First-principles data

In the lab, ZnFe2O4 (Fd-3m) shows a density of 5.33 g/cm³ (293 K).
Task: estimate the r²SCAN+U result for spinel zinc iron oxide.
Answer: crystal density 5.31 g/cm3 and energy relative to competing phases 0 meV/atom

Q: What does r²SCAN+rVV10 give for NbOCl2F in P-421m?
A: The crystal density is 3.02 g/cm3, the energy relative to competing phases is 34 meV/atom and the cohesive energy per atom is 5.01 eV atom⁻¹.

Task: estimate the r²SCAN+rVV10 result for CsLuHf2O6 in P-1.
Answer: crystal density 7.33 g/cm3 and energy relative to competing phases 37 meV/atom

When AgMg (Pm-3m) is measured, the density is 6.042 g/cm³ (single crystal, 298 K) and a = 3.28 Å (diffraction).
Q: What does DFT-PBEsol give for B2 AgMg?
A: The crystal density is 6.207 g/cm3, the average nearest-neighbor distance is 2.843 angstrom, the lattice parameter a is 3.282 angstrom and the ⟨dNN⟩ (Mg site, 8-fold coordination) is 2.843 angstrom.

Task: estimate the DFT-r2SCAN result for AlHfOs2 in Fm-3m.
Answer: crystal density 15.81 g/cm3, energy relative to competing phases 65 meV/atom, cohesive energy per atom 7.11 eV atom⁻¹ and density of states at the Fermi energy 0.80 per eV per atom

Task: estimate the DFT-PBEsol result for ReTa in P4/nmm.
Answer: crystal density 19.08 g/cm3, average nearest-neighbor distance 2.724 angstrom, lattice parameter a 3.161 angstrom, length of lattice vector c 6.397 angstrom and ⟨dNN⟩ (Re site, 8-fold coordination) 2.732 angstrom

In experiments on HgI2 (P42/nmc), the density is 6.4 g/cm³ (300 K).
Task: estimate the r²SCAN+D4 result for alpha-mercury diiodide in P42/nmc.
Answer: crystal density 6.09 g/cm3

Experiment gives Li2HfO3 (Cc) a density of 6.54 g/cm³ (directly measured, not X-ray density).
Task: estimate the DFT-PBE result for lithium metahafnate in C2/c.
Answer: crystal density 6.49 g/cm3, energy relative to competing phases -19 meV/atom and cohesive energy per atom 5.93 eV atom⁻¹

Q: What does DFT-r2SCAN give for HfBaN2 in P63/mmc?
A: The crystal density is 9.25 g/cm3, the energy relative to competing phases is 157 meV/atom and the cohesive energy per atom is 5.91 eV atom⁻¹.

Task: estimate the DFT-r2SCAN result for Sn2Cs2Se2S3 in P-43m.
Answer: crystal density 3.27 g/cm3, energy relative to competing phases 24 meV/atom and cohesive energy per atom 3.31 eV atom⁻¹

Q: What does DFT-r2SCAN give for ZrCeAs4 in P21/m?
A: The crystal density is 7.00 g/cm3, the energy relative to competing phases is 35 meV/atom, the cohesive energy per atom is 4.55 eV atom⁻¹ and the density of states at the Fermi energy is 0.20 per eV per atom.

Task: estimate the r²SCAN+rVV10 result for CaHgOCl2 in P21/m.
Answer: crystal density 4.80 g/cm3 and cohesive energy per atom 3.58 eV atom⁻¹